Simulation summary

Task: estimate the r²SCAN result for cubic Ru2TiSi [Fm-3m, #225].
Answer: Raman shift Δν̃ of the most intense peak 266 1/cm and Tr(ε_∞)/3 25.67

Task: estimate the r²SCAN result for tetragonal PrBi2O4I [P4/mmm, #123].
Answer: Raman shift Δν̃ of the most intense peak 56 1/cm, strongest Raman peak area as % of total spectral area 56, Raman scattering efficiency S of the strongest mode 750 ×10⁻⁹ per cm per sr, total Raman scattering efficiency S 1300 ×10⁻⁹ per cm per sr and Tr(ε_∞)/3 6.08

Task: estimate the r²SCAN result for A-type Dy2O3.
Answer: Raman shift Δν̃ of the most intense peak 515 1/cm and Tr(ε_∞)/3 4.17
When Dy2O3 (phase not stated) is measured, the electronic permittivity is 3.42 (optical-region permittivity, evaporated thin film, amorphous or polycrystalline).

Q: What does r2SCAN+rVV10 and r2SCAN give for cinnabar (HgS)?
A: The Raman shift Δν̃ of the most intense peak is 256 1/cm, the strongest Raman peak area as % of total spectral area is 68, the Raman scattering efficiency S of the strongest mode is 9600 ×10⁻⁹ per cm per sr, the total Raman scattering efficiency S is 14000 ×10⁻⁹ per cm per sr and the Tr(ε_∞)/3 is 7.65.
When it is measured, the electronic permittivity is 8.4 (along c, optical measurement below the gap).